Computed values

* ScTiIr in P-62m, (10-10) surface, 15.0 Å film: r2SCAN+SOC work function φ 3.37 eV
* Ba₂GeSe₂S₂ in P2₁/m, No. 11, at 600 K: r2SCAN+rVV10 third-order force as a percentage of the second-order force for classical thermal displacements 27, percent of heat-carrying phonon scattering due to four-phonon processes 16, wave-like tunneling share of κ_L in percent 21
* Sn₃GaAg₄Sr₂ in P-4m2, No. 115: r2SCAN formation energy from the elements -0.34 eV/atom
* ZnNiMg₂ in Imm2, No. 44: r2SCAN electric field gradient V_zz at Ni -1.44 ×10²¹ V/m², electric field gradient asymmetry η at the nickel nucleus 0.15, Ni quadrupolar coupling constant C_Q (absolute value) 5.63 MHz, highest NQR transition frequency for Ni 2.82 MHz, electric field gradient V_zz at Zn 2.63 ×10²¹ V/m², electric field gradient asymmetry η at the zinc nucleus 0.17
* Ti₃RhSe₆ in R-3, No. 148: r2SCAN absorptive part of the interband relative permittivity at 3 eV 10, absorptive part of the interband relative permittivity at 5 eV 7.6
* ScPtZn2 in Pmmn: r2SCAN average imaginary part of the interband relative permittivity (800–2500 nm) 14
* bilayer with InOBr on top of BiOBr: r2SCAN+rVV10 with HSE06 band edges (remark: this method failed a lab check: barrier for holes) hole barrier from BiOBr into InOBr 0.0322 eV
* S in P3221: r2SCAN frequency of the lowest Γ-point optical mode (negative values denote imaginary frequencies) 92.40 cm^-1
* Sc₃O₄F in Cmcm, No. 63: r2SCAN static k value 11.6
* Ce₃LaO₄Br₄ in Amm2, No. 38: r2SCAN+rVV10 shifted to the HSE06 gap n_∞ 1.96, high-frequency dielectric constant 3.83, refractive index n (λ = 589 nm) 1.99, optical birefringence (λ → ∞) 0.040, birefringence at 589 nm 0.042, Abbe's number 46
* Al₃CuNiZnY₃ in P-6, No. 174: PBEsol ρ(300 K) 46.9 uOhm cm
* α-germanium selenide: rVV10 volume per atom 25.0 Å³ per atom; vs lab value: volume 22.91 Å³/atom (diffraction)
* Pd₇Nb in Fmmm, No. 69: MACE-MPA-0 (machine-learned potential) volume per atom 15.6 Å³ per atom
* Hg₅Ir₂ in C2/m, No. 12: HSE06 DOS near E_F (about ±0.2 eV) 0.340 states/eV per atom, shear modulus (VRH average) 25.19 GPa, E_Hill 69.09 GPa, VRH Poisson's ratio 0.371, v_L (polycrystal) 2.888 km s⁻¹, polycrystalline transverse sound velocity 1.306 km s⁻¹
* BiAgCa in P6₃mc, No. 186: r2SCAN+rVV10 average phonon frequency 106 cm^-1, Debye temperature Θ_D based on the mean phonon frequency ⟨ω⟩ 203 K, maximum phonon gap 0 cm^-1, zero-point energy 19.7 meV per atom, constant-volume specific heat capacity at 298 K 0.204 kJ/(kg K); vs lab value: Debye temperature 185 K (single crystal, calorimetric, low-temperature Cp/T fit with T^3 and T^5 terms)
* AgBC4N4 in P-43m: r2SCAN bulk-to-shear modulus ratio 11.8, longitudinal sound velocity 4.56 km s⁻¹, v_t 1.26 km s⁻¹, average acoustic velocity 1.43 km s⁻¹, T_D 160 K, glass limit of κ_lat 0.55 W m⁻¹ K⁻¹
* Pt₂LaCa₃ in Pmc2₁, No. 26: r2SCAN worst-axis resistivity scaling figure of merit ρ_0 × λ 42.6 ×10⁻¹⁶ Ω m²
* Cd₃YbO₄ in Cmmm, No. 65: r2SCAN modulus of the Yb atomic spin moment with SO coupling 0.31 μB, net spin magnetisation including spin-orbit coupling 0.32 μB per formula unit
* AlSnZnZr in Pmmm, No. 47: PBEsol polycrystalline transverse sound velocity 2.607 km s⁻¹, Debye temperature Θ_D from the average sound velocity 328.9 K
* calcium nitride bromide (Ca₂NBr) in R-3m, No. 166, hole carriers: r2SCAN with spin–orbit coupling (remark: The holes are so heavy that they may hop rather than move in bands, which the calculation assumes) maximum power factor per unit relaxation time (PF/τ) at 300 K 28 ×10¹⁰ W/(m K² s), maximum power factor per unit relaxation time (PF/τ) at 600 K 28 ×10¹⁰ W/(m K² s), maximum power factor per unit relaxation time (PF/τ) at 900 K 29 ×10¹⁰ W/(m K² s)
* BiTeSe₃ in P2₁/m, No. 11: HSE06 with spin–orbit coupling undoped conductivity-to-relaxation-time ratio in the third most conductive principal direction at 300 K 21 ×10¹⁸ per Ω m s, undoped conductivity-to-relaxation-time ratio in the third most conductive principal direction at 600 K 20 ×10¹⁸ per Ω m s, undoped conductivity-to-relaxation-time ratio in the third most conductive principal direction at 900 K 19 ×10¹⁸ per Ω m s
* ordered W₀.₇₅Mo₀.₂₅S₀.₅Te₁.₅ in Pmm2, No. 25, neutral vacant W site (site 3 of 3), 24-atom cell, from the pure elements: OFR2 (remark: doubtful: it includes the strain energy of another functional's geometry) formation enthalpy 2.32 eV
* Ga₂AgAsS₂ in P-4m2, No. 115: HSEsol volume per atom 21.5 Å³ per atom
* Eu3GdAl8 in R3m, 155Gd Mössbauer spectrum: r2SCAN δ(Gd) relative to the SmPd₃ source 0.41 mm/s, signed quadrupole coupling constant (QCC) of Gd 0.72 mm/s, electric field gradient V_zz at Gd 1.63 ×10²¹ V/m², electric field gradient asymmetry η at the gadolinium nucleus 0.00
* InAl4As5 in I-4: r2SCAN+rVV10 density 4.19 g/cm3, ΔE vs. competing phases 1 meV per atom, cohesive energy of the solid 3.85 eV/atom
* Bi₂Se₂S in Pnma, No. 62: r2SCAN with the gap of HSE06, with independent particles imaginary refractive index k of the film at 365 nm 2.62, n_film(365 nm) 4.29
* Pm-3m SrTiO₃(110)/P-62m CaP(10-10) interface: r2SCAN+rVV10 separation work 1.24 J/m^2, closest atomic contact across the interface 1.68 angstrom, interface dipole potential 1.40 eV
* weberite-type calcium pyroantimonate: r2SCAN magnetization M 0.00 μ_B/atom
* B₂NP in P-4m2, No. 115, +0.8% biaxial strain in the (001) plane: PBEsol length of lattice vector a 2.909 angstrom, lattice constant c 4.119 angstrom, density 3.173 g/cm3, mean nearest-neighbour distance 1.736 angstrom, smallest first-neighbour distance of nitrogen 1.684 angstrom, first-shell N bond distance (max.) 1.684 angstrom
* ordered K₁.₂₅Na₀.₇₅O in Imm2, No. 44: PBEsol (remark: doubtful) harmonic average of the effective mass of holes over crystal directions 3.432 mₑ
* RbHoSe2 in R-3m, holes: HSE06 Seebeck coefficient (1e+18 cm⁻³ doping, 600 K) 626 μV K⁻¹, Seebeck coefficient (1e+19 cm⁻³ doping, 600 K) 429 μV K⁻¹, Seebeck coefficient (1e+20 cm⁻³ doping, 600 K) 236 μV K⁻¹, Seebeck coefficient (1e+21 cm⁻³ doping, 600 K) 72 μV K⁻¹
* hexagonal close-packed terbium: rVV10 volume per atom 32.3 Å³ per atom; vs lab value: volume 32.13 Å³/atom (diffraction)